Simulation summary

tetragonal dimolybdenum nitride (101) on top of half-Heusler DyNiSb (110) by r2SCAN+rVV10 (remark: this method failed a lab check: work of separation) => work of interfacial separation 3.29 J/m2
Cu2SiTe3 (Imm2) by r2SCAN+rVV10 => ratio of bulk to shear moduli (K/G) 2.23, v_l 4.12 km s⁻¹, S-wave velocity V_S 2.18 km s⁻¹, average elastic wave velocity v_m 2.44 km s⁻¹, Debye temp. 246 K, lower limit of lattice thermal conductivity 0.54 W/(m·K)
N3H12O7P (R3c) by r2SCAN+rVV10 => average atomic basin volume of nitrogen from Bader analysis 11.7 Å3, average atomic basin volume of hydrogen from Bader analysis 2.1 Å3, average atomic basin volume of phosphorus from Bader analysis 2.9 Å3, average atomic basin volume of oxygen from Bader analysis 16.1 Å3
intermetallic Fe3Al (Fm-3m) by r2SCAN meta-GGA => density 6.70 g/cc, formation energy with respect to competing phases 46 meV per atom, crystal binding energy relative to isolated atoms 4.54 eV per atom, DOS(E_F) 1.13 per eV per atom; vs measured: density = 6.72 g/cm³ (DO3, listed for Cr-containing Fe3Al (about 5% Cr, minor Mo, Nb, Zr, B))
L12 Pd3Y by DFT (PBEsol) => volume 16.7 Å3/atom; vs measured: volume = 16.83 Å³/atom (diffraction)
gold (111)/boron oxide (01−11) (trigonal boria structure) by r2SCAN+rVV10 => interface distance d_int 2.76 Å
MnO2 (I4/m) by r2SCAN+U and HSE06 => static dielectric constant ε_0 12.6; vs measured: MnO2 (pyrolusite, P42/mnm): static permittivity = 12.8
thorium rhodium phosphide (ThRhP) (P63/mmc) by r2SCAN meta-GGA => Re ε_r at 633 nm wavelength 11, imaginary dielectric function ε_2(633 nm) 11
zinc titanium tin oxide (ZnTi2Sn2O7) (C2/c) by r2SCAN + spin-orbit coupling => valence-band spin splitting Δ_v 0.00 meV, spin-splitting coefficient α_VB 0.00 eV Å, spin splitting Δ_CB 0.00 meV, linear spin-splitting coefficient of the conduction band 0.00 eV Å
SeS (P1), free holes by HSE06 + spin-orbit coupling => largest ratio of power factor to scattering time at 300 K 15 ×10¹⁰ W/(m K² s), largest ratio of power factor to scattering time at 600 K 41 ×10¹⁰ W/(m K² s), largest ratio of power factor to scattering time at 900 K 59 ×10¹⁰ W/(m K² s)
SiMnSe4 (C2/m) by HSE06 hybrid DFT => calculated band-gap energy 0.00 eV
intermetallic ScHfInGa (P4mm) by r2SCAN meta-GGA => EFG V_zz (Ga) -9.81 ×10²¹ V/m², quadrupole asymmetry parameter for gallium 0.00, Ga quadrupolar coupling constant C_Q (absolute value) 40.6 MHz, highest Ga NQR frequency 20.3 MHz
half-Heusler SnAuEr, free holes by HSE06 hybrid DFT => largest ratio of power factor to scattering time at 300 K 12 ×10¹⁰ W/(m K² s), largest ratio of power factor to scattering time at 600 K 31 ×10¹⁰ W/(m K² s), largest ratio of power factor to scattering time at 900 K 53 ×10¹⁰ W/(m K² s)
NaOsSb2 (P-1), no spin by r2SCAN meta-GGA => E_form -0.15 eV per atom
yttrium zirconium nickel telluride (Y3Zr3NiTe2) (P-62m) by r2SCAN meta-GGA => EFG V_zz (Y) -6.88 ×10²¹ V/m², quadrupole asymmetry parameter for yttrium 0.70, EFG V_zz (Zr) -5.73 ×10²¹ V/m², quadrupole asymmetry parameter for zirconium 0.42, Zr quadrupolar coupling constant C_Q (absolute value) 24.4 MHz, highest Zr NQR frequency 7.08 MHz
LaNi3Pd2 (P6/mmm) by r2SCAN meta-GGA => EFG V_zz (La) 10.4 ×10²¹ V/m², quadrupole asymmetry parameter for lanthanum 0.00, La quadrupolar coupling constant C_Q (absolute value) 51.7 MHz, highest La NQR frequency 11.1 MHz, EFG V_zz (Ni) 0.91 ×10²¹ V/m², quadrupole asymmetry parameter for nickel 0.10